Calculated properties

Formula & Space group & System & Theory & Remark & Result & lab value \\
\hline
trigonal Sr₃Ni₂PuO₉ & P3̄m1 & - & r²SCAN+U & - & cell volume per atom 12.7 Å3/atom & - \\
cubic MoFeSi & F4̄3m & - & DFT (r2SCAN) & - & mean vibrational frequency 280 cm-1; first-moment Debye temperature 537 K; largest frequency gap in the phonon band structure 0 cm-1; ZPVE 52.1 meV per atom; gravimetric heat capacity at constant volume (298 K) 0.355 J/g·K & - \\
Sc3AlN4 & Pm-3m & at 2 GPa & DFT (PBEsol) & - & minimum optical phonon frequency ω_min at the Γ point (imaginary modes negative) 56.71 cm-1 & - \\
tetragonal Ca₂PtRhSi₂ & P4̄m2 & 1:1 superlattice & HSE12 & - & DOS near EF (about ±0.4 eV) 0.295 states/eV per atom & - \\
cubic Cr₃RuN & Pm3̄m & - & DFT (r2SCAN) & - & plasma frequency 3.50 eV; r.m.s. Fermi speed 2.48 ×10⁵ m/s; electrical resistivity times electron MFP 10.8 ×10⁻¹⁶ Ω m² & - \\
hexagonal CaLaPd₂P₂ & P6₃/mmc & - & DFT (r2SCAN) & - & average Bader volume of Ca 13.4 Å^3; average Bader volume of La 20.7 Å^3; average Bader volume of Pd 21.6 Å^3; average Bader volume of P 22.6 Å^3 & - \\
monoclinic Cs₃BP₂ & C2/c & neutral cesium vacancy (V_{Cs}), in the cesium-rich limit, 4e position at fractional coordinates 0, 0.16, 0.25 & r²SCAN+rVV10 & - & unrelaxed formation energy E_f 2.72 eV; Δμ_tot 0.9 μ_B & - \\
trigonal CdZn₃Se₃Te & P3m1 & -0.75% strain applied along the [112̄0] axis & Stillinger-Weber (force field) & without LO-TO splitting & highest optical phonon frequency at Γ 324 cm-1 & - \\
LaPd6Bi & P4/mmm & Si substituting for Bi, 1 in 4 & optPBE-vdW & - & DOS near EF (about ±0.4 eV) 0.380 states/eV per atom & - \\
orthorhombic La₄Cu₅As₈ & Amm2 & - & DFT (r2SCAN) & - & partial DOS of La 5d states at EF per eV and La atom 0.098; partial DOS of La 4f states at EF per eV and La atom 0.043; partial DOS of Cu 3d states at EF per eV and Cu atom 0.073; partial DOS of As 4s states at EF per eV and As atom 0.013; partial DOS of As 4p states at EF per eV and As atom 0.17 & - \\
NiIn3Sn & C2/m & - & DFT (r2SCAN) & - & R(450 nm) 71 %; R(550 nm) 71 %; R(633 nm) 73 %; R(650 nm) 74 % & - \\
AuCu₃/Si (110) interface & - & - & r²SCAN with HSE06 band edges & this method failed its lab check & Schottky barrier height for electrons 0.58 eV; Schottky barrier height for holes 0.54 eV & - \\
orthorhombic Y₂Ni₅P₃ & Cmc2₁ & - & DFT (r2SCAN) & - & heat of formation -0.93 eV per atom & - \\
Rb4Hf4Ge3O16 & P-4 & - & r²SCANh & - & optical dielectric constant 2.43; wavenumber of the lowest optical phonon at the Γ point 27 cm-1; highest phonon frequency at Γ with the non-analytical term correction 869 cm-1 & - \\
tetragonal Ba₂YTaO₆ & - & substitutional zirconium impurity at the yttrium site (Zr_{Y}), in the growth limit that most favours this defect & r²SCAN with HSE06 band edges & further charges may be stable & defect formation energy at mid-gap -1.77 eV & - \\
tetragonal BSi₂P & I4̄2d & at a pressure of 4 GPa & DFT (r2SCAN) & - & lattice parameter along the a axis 4.913 Å; c-axis lattice parameter 9.757 Å; mass density 2.762 g/cc; ⟨dNN⟩ 2.062 Å; distance from phosphorus to the closest atom in its first coordination shell 2.270 Å; largest P–ligand distance in the first coordination shell 2.270 Å & - \\
tetragonal RbTlIBr & P4/mmm & - & r²SCAN+rVV10 & - & hole effective mass mh* in the (001) plane 1.0 m_0; hole effective mass along [001] 0.24 m_0 & - \\
Ba2FeUO6 & Fm-3m & - & r²SCAN+U & - & mean vibrational wavenumber of the Ba sublattice 98 cm-1; mean vibrational wavenumber of the Fe sublattice 239 cm-1; mean vibrational wavenumber of the U sublattice 160 cm-1; mean vibrational wavenumber of the O sublattice 342 cm-1 & - \\
rutile SnO₂ & - & - & hybrid DFT (HSE06) & - & cell volume per atom 12.0 Å3/atom & volume 11.92 Å³/atom (diffraction) \\
rhombohedral LuSF & R3̄m & holes & HSE06+SOC & - & maximum PF/τ at 300 K 6.7 ×10¹⁰ W/(m K² s); maximum PF/τ at 600 K 20 ×10¹⁰ W/(m K² s); maximum PF/τ at 900 K 33 ×10¹⁰ W/(m K² s) & - \\
Mg2Pd3P2 & C2/m & - & DFT (r2SCAN) & - & main component Vzz of the EFG tensor at Mg 0.82 ×10²¹ V/m²; asymmetry parameter of the electric field gradient at Mg 0.08; Mg NQCC (absolute value) 3.94 MHz; highest NQR transition frequency for Mg 1.18 MHz; main component Vzz of the EFG tensor at P 2.46 ×10²¹ V/m²; asymmetry parameter of the electric field gradient at P 0.43 & - \\
Ge₃₈Se₆₂ glass (at.%) & - & - & r²SCAN+D3 & a learned potential made the glass & ΔEf -0.183 eV per atom & - \\
orthorhombic Si₈CGe₇ & Pmm2 & neutral silicon vacancy (V_{Si}) (site 2 of 6), 32-atom supercell, referenced to the pure elements & SevenNet-l3i5 (machine-learned potential) & - & defect formation enthalpy ΔHf 1.43 eV & - \\
ordered Hf₀.₅Zr₀.₅O₂ & Cmmm & hafnium vacancy (V_{Hf}), in the growth limit that most favours this defect & r²SCAN with HSE06 band edges & - & E_f(q = +1, EF = E_VBM) 6.94 eV; E_f(q = 0, EF = E_VBM) 7.95 eV; E_f(q = -1, EF = E_VBM) 9.12 eV; E_f(q = -4, EF = E_VBM) 13.09 eV & - \\
tetragonal Sc₄Bi₂O & I4/mmm & - & DFT (r2SCAN) & - & mean imaginary part of the interband dielectric function from 800 to 2500 nm 25 & - \\
monoclinic Na₂U₃Po₆ & C2/m & - & r²SCAN+rVV10 & - & partial DOS of U 6d states at EF per eV and U atom 0.19; partial DOS of U 5f states at EF per eV and U atom 1.18; partial DOS of Po 6p states at EF per eV and Po atom 0.18 & - \\
monoclinic BaPdO₃ & C2/m & (100) surface, film 19.5 angstroms in thickness & HISS & - & theoretical VBM–CBM gap 4.05 eV & - \\
BaMgRu2O8 & P-3 & - & DFT (r2SCAN) & - & Néel temperature TN 22 K; magnetic ordering temperature in the mean-field approximation 27 K; paramagnetic Curie–Weiss temperature -4.3 K; bandwidth of spin-wave excitations 8.0 meV; largest spin-wave velocity 2.8 km s⁻¹; min. magnon speed 2.0 km s⁻¹ & - \\
tetragonal ordered In₀.₂Ga₀.₈As & I4̄ & temperature: 300 & Boltzmann equation in PET-MAD, on a structure that the potential relaxed and DFT didn't & - & average lattice thermal conductivity at 300 K from the Boltzmann transport equation with a machine-learned potential 19.25 W/(m·K); lattice contribution to the thermal conductivity at 300 K, maximum over all directions (Boltzmann transport, machine-learnt potential) 19.35 W/(m·K); lattice thermal conductivity along the least conductive direction at 300 K (BTE, machine-learned potential) 19.06 W/(m·K); lattice thermal conductivity anisotropy ratio κ_max/κ_min at 300 K (BTE, machine-learned potential) 1.02; average isotopically pure lattice thermal conductivity at 300 K (BTE, machine-learning potential) 19.41 W/(m·K); average phonon linewidth as a percentage of frequency at 300 K from a BTE calculation with a machine learning potential (MLP) 0.61 % & - \\
Y2TaTe5 & P-1 & - & r²SCAN+rVV10 & - & mass density 6.34 g/cc; ΔE vs. competing phases 64 meV per atom; atomization energy per atom 4.84 eV per atom; DOS at EF 0.36 per eV per atom & - \\
orthorhombic Ag₂SiTe₂Se & Cmc2₁ & - & r²SCAN+rVV10 & - & hull distance 69 meV per atom; atomization energy per atom 3.26 eV per atom; mass density 5.74 g/cc; ΔEf with SOC -0.114 eV per atom & - \\
tetragonal MgZr₄ & I4/m & - & DFT (r2SCAN) & - & cell volume per atom 22.9 Å3/atom & - \\